BaSr3Ti4O12 (I4mm)
functional: GW (G₀W₀@r²SCAN)
computed band gap Eg: 3.62 eV
measured: Ba0.25Sr0.75TiO3 (alloy, Pm-3m): band gap = 3.4 eV (film, UV-vis spectrophotometry)

D019 MoIr3, -1.5% strain applied along the [1-100] axis
functional: DFT-LDA
computed band gap Eg: 0.00 eV

trigonal LiScVCl6 (P-31c)
functional: HSE
computed band gap Eg: 3.24 eV

tetragonal La3RhZn2 (P4/mmm)
functional: HSE
computed band gap Eg: 0.00 eV

monoclinic RaCa4Te5 (C2/m)
functional: HSE
computed band gap Eg: 2.29 eV

tetragonal CaFeNiSi2 (I-4m2), (100) facet, 9.7 Å slab
functional: r²SCAN
remark: doubtful
computed band gap Eg: 0.00 eV

TeSO5 (P-1)
functional: HSE
computed band gap Eg: 4.95 eV

AgCuHgSnTe4 (I-4)
functional: HSE
remark: without spin-orbit coupling
computed band gap Eg: 0.26 eV

monoclinic AgNCO (P21/m), (001) in-plane biaxial strain of +2%, no out-of-plane cell relaxation
functional: rVV10
computed band gap Eg: 2.79 eV

La2MnRh4Ge3 (P-4m2)
functional: r²SCAN
computed band gap Eg: 0.00 eV

hexagonal Eu2PdCuP2 (P-6m2)
functional: HSE
computed band gap Eg: 0.00 eV

rhombohedral Sn3Te4 (R-3m)
functional: LDA (VWN)
computed band gap Eg: 0.00 eV

triclinic Sr2B4SnPbS12 (P-1)
functional: r²SCAN
computed band gap Eg: 0.76 eV

triclinic C26H32Cl2N4NiO2 (P-1)
functional: r²SCAN+rVV10
computed band gap Eg: 2.41 eV

monoclinic Bi2O2(C4O4) (C2/m)
functional: HSE
computed band gap Eg: 3.40 eV

hexagonal YCu2Ga (P63/mmc)
functional: r²SCAN
computed band gap Eg: 0.00 eV

triclinic Fe3As2O8 (P-1), (001) plane strained biaxially by +2%
functional: HSE
computed band gap Eg: 2.30 eV

monoclinic Rb2K2Ag2AsP (Pm)
functional: GAM
computed band gap Eg: 1.10 eV

tetragonal FePdO4 (I41md)
functional: HSE
computed band gap Eg: 0.00 eV

gray As (R-3m)
functional: r²SCAN
remark: it relaxed far from the starting structure
computed band gap Eg: 0.63 eV
measured: As (amorphous): band gap = 1.18 eV (300 K)

Ag3Pd3Sn2 (Pmm2)
functional: GGA-PBEsol
computed band gap Eg: 0.00 eV

Rb2HgO2 (I4/mmm)
functional: HSE
computed band gap Eg: 3.52 eV

orthorhombic ZrCu5B2 (Immm)
functional: r²SCAN
computed band gap Eg: 0.00 eV

monoclinic La2RuCu (P21/m)
functional: r²SCAN
computed band gap Eg: 0.00 eV

monoclinic Na2CdGe2S6 (Cc)
functional: vdW-DF2
computed band gap Eg: 1.68 eV

tetragonal AgHg2InS4 (I-42m), +2% strain applied along the [001] axis
functional: DFT-LDA
computed band gap Eg: 0.00 eV

monoclinic Hf2ZrFe4As4 (Pm)
functional: HSE
computed band gap Eg: 0.00 eV

tetragonal Ba3LaTa4Ir4 (I4mm), constrained to the Ba3SrTa4Ir4 lattice
functional: SG4
computed band gap Eg: 0.00 eV

orthorhombic CsKPdBr4 (Pmmm)
functional: HSE
computed band gap Eg: 2.63 eV

monoclinic NaMn3O6 (C2/m)
functional: LDA+U
computed band gap Eg: 0.00 eV

PuBrCl2 (Cc)
functional: HSE
computed band gap Eg: 3.27 eV

trigonal Mg2CdZn3Te6 (P3m1)
functional: HSE
computed band gap Eg: 2.09 eV